| Compound | Space group | System | Theory | Remark | Result | expt. |
|---|---|---|---|---|---|---|
| trigonal K2AgIrCl6 | P-3m1, no. 164 | uniaxially strained by -0.5% along [1-100] | Hartree-Fock | - | minimum optical phonon frequency ω$_{min}$ at the Γ point (imaginary modes negative) -47.65 cm⁻¹ | - |
| Y8PtZn2 | C2/m | - | r²SCAN | - | number of electrons in occupied 4d states per Y atom 2.2; barycentre of the filled part of the Y 4d band referenced to the Fermi energy -1.44 eV; number of electrons in occupied 5d states per Pt atom 8.9; barycentre of the filled part of the Pt 5d band referenced to the Fermi energy -3.80 eV; number of electrons in occupied 3d states per Zn atom 9.9; barycentre of the filled part of the Zn 3d band referenced to the Fermi energy -7.27 eV | - |
| CaGa$_2$S$_4$ (calcium gallium sulfide) | Cccm | - | r²SCAN | - | theoretical energy gap 3.1 eV | CaGa2S4 (orthorhombic, Fddd): band gap = 4.2 eV |
| Ag$_2$CdSnS$_4$ (silver cadmium tin sulfide) | Pc | cadmium-on-tin antisite defect (Cd$_{Sn}$), Δμ at the growth limit of lowest defect ΔH$_f$ | r²SCAN+rVV10 with HSE06 band edges | - | defect formation energy at the valence band maximum (q = -2) 3.50 eV | - |
| La3Mn2Sb3O14 | R-3m | - | r²SCAN+U | - | K$_0$ 163 GPa | - |
| NaPuSn$_2$Cl$_8$ (sodium plutonium tin chloride) | P$\bar{1}$ | - | r²SCAN+U | - | magnetization M 0.4 μB per atom | - |
| penroseite (NiSe$_2$) | - | - | r²SCAN | - | volume 18 Å3/atom | volume = 17.65 Å³/atom (diffraction) |
| O$_8$P$_2$YbZn$_2$ | P$\bar{1}$ | - | r²SCAN | - | J$_s$ 0.011 T; spin polarization at E$_F$ -87 % | - |
| Ti$_2$Co$_3$Si (titanium cobalt silicide) | P6$_3$/mmc | - | GGA-PBEsol | - | volume 12 Å3/atom | - |
| Mn$_6$Ni$_{16}$Si$_7$ G-phase | - | - | r²SCAN | - | volume 12 Å3/atom | volume = 11.96 Å³/atom (diffraction) |
| RuO$_2$/AlGaAs$_2$(110) interface | - | - | r²SCAN | - | interface energy -4.38 J m⁻² | - |
| C$_2$TeY$_4$ | Cmcm | - | r²SCAN | - | mean Bader charge on yttrium atoms 1.60 e; mean Bader charge on carbon atoms -2.35 e; mean Bader charge on tellurium atoms -1.59 e | - |
| A-type Y2O3 | P-3m1 | (10-11) surface, ending in half a plane of O over Y, from the bulk band edges | HSE06 | - | E$_{vac}$ − E$_{VBM}$ 6.8 eV | - |
| AsBa$_2$Ge$_2$PRh$_4$ | Amm2 | - | SOGGA | - | N(E) within ~0.4 eV of E$_F$ 0.465 states/eV per atom; ΔE$_{mix}$ vs. I4mm BaRh$_2$GeP and I4mm BaRh$_2$GeAs 2.074 meV per atom | - |
| ordered SiSe$_{0.5}$S$_{1.5}$ | Cm | - | r²SCAN+rVV10 | - | ΔE$_f$ -0.7 eV per atom | - |
| intermetallic Y$_4$Au$_3$Al | Pmm2 | - | r²SCAN | - | ΔE$_f$ -0.8 eV per atom | - |
| AlAsInP | P3m1 | shear strain of +1.5% between the [1$\bar{1}$00] and [0001] directions | GGA-PBEsol | - | minimum optical phonon frequency ω$_{min}$ at the Γ point (imaginary modes negative) 40.63 cm⁻¹ | - |
| C$_6$MoSi$_5$ | P3m1 | - | AM05 | - | N(E) within ~0.4 eV of E$_F$ 0.182 states/eV per atom | - |
| Si2Se | Cmcm | Br on Se's site, in the growth that favours it most | r²SCAN+rVV10 with HSE06 band edges | - | formation energy with the Fermi level at midgap 1.35 eV | - |
| SrIn$_2$P$_2$ (strontium indium phosphide) | P6$_3$/mmc | - | G0W0 from r²SCAN, with spin-orbit coupling where it matters, averaged at 300 K, over all directions | - | G₀W₀ mean hole effective mass m$_h$* 0.203 mₑ | - |
| I$_3$OTa | C2/m | - | r²SCAN+D3(BJ) | - | ΔE$_f$ -1.5 eV per atom | - |
| intermetallic BaMg$_4$In | Cmcm | - | r²SCAN | - | interband part of Im ε(ω) at a photon energy of 0.5 eV 58; interband part of Im ε(ω) at a photon energy of 0.75 eV 40; interband part of Im ε(ω) at a photon energy of 1 eV 36; interband part of Im ε(ω) at a photon energy of 1.25 eV 25; interband part of Im ε(ω) at a photon energy of 1.5 eV 22; interband part of Im ε(ω) at a photon energy of 2 eV 22 | - |
| GeSe$_3$Ti | P$\bar{1}$ | - | r²SCAN+rVV10 | - | C24 -0.6 GPa; C25 -4.6 GPa; C26 -3.2 GPa; C34 0.3 GPa; C35 -0.2 GPa; C36 -0.4 GPa | - |
| Ta2RhSi2 | C2/m | - | r²SCAN | - | reflectance at a wavelength of 450 nm 48 %; reflectance at a wavelength of 550 nm 52 %; reflectance at a wavelength of 633 nm 53 %; reflectance at a wavelength of 650 nm 53 % | - |
| Sc4As2SeS | P2/m | - | r²SCAN | - | zz component of the Se electric-field-gradient tensor in its principal axis system -1.30 ×10²¹ V/m²; EFG asymmetry parameter η at the Se site 0.70; zz component of the S electric-field-gradient tensor in its principal axis system -0.48 ×10²¹ V/m²; EFG asymmetry parameter η at the S site 0.89; magnitude of e²qQ/h at the S site 0.810 MHz; highest S NQR frequency 0.455 MHz | - |
| YBiO4 | C2/c | (021) surface, ending in half a plane of O over O, half a plane of O and O | r²SCAN | - | vertical relaxation of surface oxygen (negative towards the centre of the slab) -1.07 Å | - |
| orthorhombic TiGe$_2$(010)/orthorhombic SrCaSi(100) | - | - | r²SCAN+rVV10 | this method failed a lab check: work of separation | ideal work of separation (W$_{sep}$) 1.52 J m⁻² | - |
| GdCrIrO$_6$ (gadolinium chromium iridium oxide) | P$\bar{3}$1c | - | r²SCAN+U shifted to the HSE06 gap | - | n$_o$(589 nm) 2.00; real part of the refractive index for E ∥ c at 589 nm 1.78 | - |
| intermetallic RuCuAl$_4$ | P4/mmm | (001)-plane biaxial strain: +0.75% | r²SCAN | - | volume 16 Å3/atom | - |
| cubic CoCr$_2$O$_4$(100) on a hexagonal InN(11$\bar{2}$0) substrate | - | - | r²SCAN+rVV10 with HSE06 band edges | - | VBM of CoCr$_2$O$_4$ relative to InN -0.0804 eV; CBM of CoCr$_2$O$_4$ relative to InN 3.09 eV | - |
| SrNiPuO$_6$ (strontium nickel plutonium oxide) | C2/c | - | r²SCAN+U | - | ΔE$_{hull}$ 97 meV per atom; density 6.31 g/cm³; formation energy with SOC -2.334 eV per atom | - |
| Th2S5 | Pbcn | Cl on S's site, site 4c at 0 0.75 0.25, in the growth that favours it most | r²SCAN with HSE06 band edges | further charges may be stable | formation energy with the Fermi level at midgap 0.79 eV | - |